Computed values

We ran HSE06 on C29H4 (space group P-1) (carriers: holes) and found that its HSE06 minimum direct VB1–VB2 splitting near the VBM is 0.23 eV, its HSE06 hole m* along the heaviest in-plane direction divided by that along the lightest in-plane direction is 17.8 and its hole mass m_h along the lightest intralayer direction with the HSE06 hybrid functional is 0.06 m₀.
We ran B3LYP on Ni (space group Fm-3m) and found that its spin contribution to the Ni magnetic moment is 0.88 μ_B. In the lab, it shows an ordered moment of 0.6 μB (for Ni, reduced to saturation at 0 K).
When amorphous Sn0.7In0.2Zn0.1O1.8 is calculated with r2SCAN+rVV10 (remark: a learned potential made the glass), the ρ is 6.54 g/cc.
When Cs3Cu2I (space group P4/mmm) is calculated with PBEsol, the mean atomic volume is 40 A^3/atom.
When Be2Br3Cl (space group Cm) is calculated with r2SCAN+rVV10, the elastic stiffness C44 is 6.9 GPa, the elastic stiffness C55 is 5.6 GPa, the elastic stiffness C66 is 5.4 GPa, the elastic stiffness C15 is -2.6 GPa, the elastic stiffness C25 is 1.8 GPa and the elastic stiffness C35 is 3.3 GPa.
We ran r2SCAN+rVV10 on MgPSe3(0001) covered by Cu2MgSiS4(010) and found that its separation work is 0.264 J m-2, its shortest nearest-neighbour distance across the interface is 2.91 angstrom and its interface dipole potential is 0.448 eV.
When Ba3Ca2Mg3 (space group Immm) is calculated with r2SCAN, the elastic stiffness C11 is 22.2 GPa, the elastic stiffness C12 is 11.6 GPa, the elastic stiffness C13 is 12.4 GPa, the elastic stiffness C22 is 36.7 GPa, the elastic stiffness C23 is 2.2 GPa and the elastic stiffness C33 is 31.0 GPa.
When C26H24CoN10O4S4 (space group P-1) is calculated with r2SCAN+rVV10, the effective density of states at the valence band edge at 300 K is 2.5e+20 per cm³, the ΔE to next VB (same spin) is 0.06 eV and the energy separation between the spin-up and spin-down valence-band maxima is 0.43 eV.
When BaPdCuGa2 (space group P4/nmm) is calculated with PBEsol, the E_f is -0.5 eV per atom.
We ran r2SCAN on Sc4IrZn2Ga (space group R-3m) and found that its unscreened Drude plasma energy is 3.03 eV, its minimum unscreened plasma energy over polarizations is 2.75 eV, its energy of the lowest plasmon mode is 13.75 eV, its solar-weighted absorptance of an optically thick sample is 48 %, its VLT (10 nm film) is 29 % and its width of the photon-energy range with hyperbolic dispersion is 0.00 eV.
When Ni3Sn4 (space group C2/m) (at 600 K) is calculated with r2SCAN, the 50% quantile of the κ_L-weighted phonon frequency distribution is 54 cm-1 and the 90% quantile of the κ_L-weighted phonon frequency distribution is 120 cm-1.
When Mn2Cr3GaS8 (space group R-3m) is calculated with HSE06, the theoretical width of the largest electronic gap close to E_F is 1.598 eV, the theoretical energy separation between the highest filled and lowest empty states is 1.598 eV and the largest single-site spin moment (m_max) is 4.418 μ_B.
When Ga3Al2P2Bi3 (space group R3m) is calculated with r2SCAN, the E_f is -0.2 eV per atom.
We ran r2SCAN on CuIn2SeS3 (space group P1) and found that its copper phonon band centre is 133 cm-1, its indium phonon band centre is 117 cm-1, its selenium phonon band centre is 138 cm-1 and its sulfur phonon band centre is 235 cm-1.
When CaEuFeNbO6 (space group F-43m) is calculated with HSE06, the maximum absolute local magnetic moment on Eu (atomic-sphere integration) is 6.83 μ_B, the maximum absolute local magnetic moment on Fe (atomic-sphere integration) is 4.03 μ_B and the maximum absolute local magnetic moment on O (atomic-sphere integration) is 0.10 μ_B.
We ran r2SCAN+rVV10 on 3R-MoSe2 and found that its shortest Mo–Se distance is 2.53 angstrom.
We ran r2SCAN on pirquitasite (Ag2ZnSnS4) (space group I-4) (8 GPa) (remark: without LO-TO splitting) and found that its highest Γ-point phonon frequency is 388 cm-1.
We ran a learned potential, quasi-harmonic to first order, on a structure that the potential relaxed and DFT didn't on Sc5SiS4 (space group I4/m) and found that its axial thermal expansivity (1/c)(dc/dT) at 300 K from an ML potential is 11.3 10⁻⁶/K.
When Zr2AsTe (space group P63/mmc) is calculated with r2SCAN, the CIELAB lightness L* is 69, the a* (CIELAB colour) is 4, the colour coordinate b* is 3 and the C* value in CIELAB color space is 5.
We ran HSE06+SOC on hole carriers in BeZnGe2As4 (space group I-4) and found that its thermoelectric power at 600 K and a carrier density of 1e+18 cm⁻³ is 542 uV/K, its thermoelectric power at 600 K and a carrier density of 1e+19 cm⁻³ is 347 uV/K, its thermoelectric power at 600 K and a carrier density of 1e+20 cm⁻³ is 175 uV/K and its thermoelectric power at 600 K and a carrier density of 1e+21 cm⁻³ is 68 uV/K.
When AlIn2Se3 (space group P1) is calculated with HSE06+D3, the theoretical min. direct gap is 1.828 eV.
We ran r2SCAN on LaAg2In2 (space group I4/mmm) and found that its unscreened Drude plasma energy is 5.16 eV, its minimum unscreened plasma energy over polarizations is 4.75 eV, its energy of the lowest plasmon mode is 10.60 eV, its plasmonic figure of merit −ε′/ε″ at 633 nm is 0.44, its solar-weighted absorptance of an optically thick sample is 40 % and its VLT (10 nm film) is 41 %.
When ZrGeO4 (space group Cmmm) (2 GPa) is calculated with HSE06, the mean atomic volume is 11 A^3/atom. Experimentally, ZrGeO4 (I41/a) at ambient pressure has a volume of 10.41 Å³/atom (diffraction).
When TiFeSb (space group Pnma) is calculated with r2SCAN, the mean atomic volume is 17 A^3/atom.